First-principles data

Calculations on Ba2GeTe2S2 (#11) with r2SCAN+rVV10 yield a shear modulus of 16.2 GPa, a Young's modulus of 41.6 GPa, a Poisson ratio of 0.28, a density of 4.97 g/cm³, a hydrostatic bulk modulus of 31.7 GPa and a universal anisotropy index of 1.2.
With DFT (r2SCAN), we obtain for YAl3O6 (#15) a shear modulus of 90.0 GPa, a Young's modulus of 230 GPa, a Poisson ratio of 0.28, a density of 4.14 g/cm³, a hydrostatic bulk modulus of 170 GPa and a universal anisotropy index of 0.28.
With r2SCAN+rVV10, we obtain for ordered Bi2Te1.5Se1.5 (#8) a shear modulus of 18.7 GPa, a Young's modulus of 46.6 GPa, a Poisson ratio of 0.24, a density of 7.53 g/cm³, a hydrostatic bulk modulus of 27.5 GPa and a universal anisotropy index of 1.7.
Calculations on ZrTi3C2Sb2 (#156) with DFT (r2SCAN) yield a shear modulus of 51.7 GPa, a Young's modulus of 139 GPa, a Poisson ratio of 0.34, a density of 6.65 g/cm³, a hydrostatic bulk modulus of 144 GPa and a universal anisotropy index of 2.8.
With DFT (r2SCAN), we obtain for NaAu3O4 (#14) a shear modulus of 26 GPa and a Young's modulus of 71 GPa.
With r2SCAN+rVV10, we obtain for Cs3Fe2S4 (#62) a shear modulus of 13.2 GPa, a Young's modulus of 33.9 GPa, a Poisson ratio of 0.28, a density of 3.98 g/cm³, a hydrostatic bulk modulus of 25.6 GPa and a universal anisotropy index of 0.19.
With r2SCAN+rVV10, we obtain for CuTaS3 (#11) a shear modulus of 19.3 GPa, a Young's modulus of 50.2 GPa, a Poisson ratio of 0.30, a density of 5.63 g/cm³, a hydrostatic bulk modulus of 32.6 GPa and a universal anisotropy index of 6.7.
Calculations on CrMnCoGe (#216) with DFT (r2SCAN) yield a shear modulus of 75.2 GPa, a Young's modulus of 188 GPa, a Poisson ratio of 0.25, a density of 7.82 g/cm³, a hydrostatic bulk modulus of 123 GPa and a universal anisotropy index of 1.6.
Calculations on YPtIn2 (Cmcm) with DFT (r2SCAN) yield a shear modulus of 43.4 GPa, a Young's modulus of 114 GPa, a Poisson ratio of 0.31, a density of 9.70 g/cm³, a hydrostatic bulk modulus of 99.7 GPa and a universal anisotropy index of 1.3.
With DFT (r2SCAN), we obtain for AlIr2O6 (#60) a shear modulus of 106 GPa and a Young's modulus of 277 GPa.
Calculations on CeNiSnH (#62) with DFT (r2SCAN) yield a shear modulus of 46.3 GPa, a Young's modulus of 116 GPa, a Poisson ratio of 0.26, a density of 7.86 g/cm³, a hydrostatic bulk modulus of 78.2 GPa and a universal anisotropy index of 0.21.
With DFT (r2SCAN), we obtain for ZrNb2Sb (#63) a shear modulus of 51.5 GPa, a Young's modulus of 138 GPa, a Poisson ratio of 0.34, a density of 8.15 g/cm³, a hydrostatic bulk modulus of 144 GPa and a universal anisotropy index of 1.0.
With DFT (r2SCAN), we obtain for ordered Hf0.5Zr1.5Cu (#99) a shear modulus of 51.0 GPa, a Young's modulus of 134 GPa, a Poisson ratio of 0.31, a density of 8.39 g/cm³, a hydrostatic bulk modulus of 117 GPa and a universal anisotropy index of 0.45.
Calculations on MnRhPt6 (#225) with DFT (r2SCAN) yield a shear modulus of 88.8 GPa, a Young's modulus of 238 GPa, a Poisson ratio of 0.34, a density of 18.5 g/cm³, a hydrostatic bulk modulus of 250 GPa and a universal anisotropy index of 0.24.
Calculations on Ba4Ag2Zn (#139) with DFT (r2SCAN) yield a shear modulus of 10.2 GPa, a Young's modulus of 26.2 GPa, a Poisson ratio of 0.28, a density of 5.10 g/cm³, a hydrostatic bulk modulus of 20.1 GPa and a universal anisotropy index of 0.13.
With DFT (r2SCAN), we obtain for Cu3Ga2(SeO3)6 (#14) a shear modulus of 31.7 GPa, a Young's modulus of 81.0 GPa, a Poisson ratio of 0.28, a density of 4.77 g/cm³, a hydrostatic bulk modulus of 58.0 GPa and a universal anisotropy index of 0.61.
Calculations on AgZr2(PO4)3 (R-3c) with DFT (r2SCAN) yield a shear modulus of 45.2 GPa, a Young's modulus of 120 GPa, a Poisson ratio of 0.33, a density of 3.68 g/cm³, a hydrostatic bulk modulus of 117 GPa and a universal anisotropy index of 0.30.
With r2SCAN+rVV10, we obtain for Ga2BiP (I-42d) a shear modulus of 39 GPa and a Young's modulus of 97 GPa.
With DFT (r2SCAN), we obtain for Fe7Ni (#139) a shear modulus of 87.5 GPa, a Young's modulus of 227 GPa, a Poisson ratio of 0.30, a density of 8.03 g/cm³, a hydrostatic bulk modulus of 189 GPa and a universal anisotropy index of 0.62.
Calculations on WMn4Fe (#65) with DFT (r2SCAN) yield a shear modulus of 65 GPa and a Young's modulus of 165 GPa.
With DFT (r2SCAN), we obtain for RhCu2Au (P4/mmm) a shear modulus of 40.0 GPa, a Young's modulus of 112 GPa, a Poisson ratio of 0.40, a density of 13.1 g/cm³, a hydrostatic bulk modulus of 180 GPa and a universal anisotropy index of 16.
Calculations on YPd2Sn2 (#129) with DFT (r2SCAN) yield a shear modulus of 20.7 GPa, a Young's modulus of 58.2 GPa, a Poisson ratio of 0.41, a density of 8.30 g/cm³, a hydrostatic bulk modulus of 103 GPa and a universal anisotropy index of 0.22.
With DFT (r2SCAN), we obtain for ZrTiCN (#160) a shear modulus of 183 GPa, a Young's modulus of 443 GPa, a Poisson ratio of 0.21, a density of 6.11 g/cm³, a hydrostatic bulk modulus of 256 GPa and a universal anisotropy index of 0.00. In experiments on ZrTiCN (alloy, Fm-3m), the Young's modulus is 430 GPa (sound velocity) and the Poisson's ratio is 0.21 (sound velocity).
Calculations on IrPdSi2 (#26) with DFT (r2SCAN) yield a shear modulus of 91.6 GPa, a Young's modulus of 237 GPa, a Poisson ratio of 0.30, a density of 10.2 g/cm³, a hydrostatic bulk modulus of 192 GPa and a universal anisotropy index of 0.68.
Calculations on MgBeF4 (#88) with DFT (r2SCAN) yield a shear modulus of 42 GPa and a Young's modulus of 110 GPa.
Calculations on RbMg4As3 (#123) with DFT (r2SCAN) yield a shear modulus of 16.4 GPa and a Young's modulus of 41.3 GPa.
Calculations on Au4In2SnSb (#69) with DFT (r2SCAN) yield a shear modulus of 14.1 GPa, a Young's modulus of 40.0 GPa, a Poisson ratio of 0.42, a density of 11.4 g/cm³, a hydrostatic bulk modulus of 78.0 GPa and a universal anisotropy index of 13.
With DFT (r2SCAN), we obtain for La6FeGe2S14 (#143) a shear modulus of 26.5 GPa, a Young's modulus of 69.8 GPa, a Poisson ratio of 0.32, a density of 4.53 g/cm³, a hydrostatic bulk modulus of 63.6 GPa and a universal anisotropy index of 0.44. In the lab, La6FeGe2S14 (hexagonal, P63) shows a density of 4.59 g/cm³ (from X-ray cell).
With DFT (r2SCAN), we obtain for Ir2ZnAl (P4/mmm) a shear modulus of 124 GPa, a Young's modulus of 318 GPa, a Poisson ratio of 0.28, a density of 14.7 g/cm³, a hydrostatic bulk modulus of 243 GPa and a universal anisotropy index of 0.09.
With DFT (r2SCAN), we obtain for pyrite-type palladium dinitride a shear modulus of 41.1 GPa, a Young's modulus of 103 GPa, a Poisson ratio of 0.25, a density of 7.02 g/cm³, a hydrostatic bulk modulus of 67.5 GPa and a universal anisotropy index of 0.11.
With DFT (r2SCAN), we obtain for Zr4N (Pm-3m) a shear modulus of 72.9 GPa, a Young's modulus of 186 GPa, a Poisson ratio of 0.27, a density of 6.63 g/cm³, a hydrostatic bulk modulus of 137 GPa and a universal anisotropy index of 0.33.
Calculations on TiCr3Ge2C2 (#156) with DFT (r2SCAN) yield a shear modulus of 92.7 GPa, a Young's modulus of 215 GPa, a Poisson ratio of 0.16, a density of 6.30 g/cm³, a hydrostatic bulk modulus of 104 GPa and a universal anisotropy index of 0.04.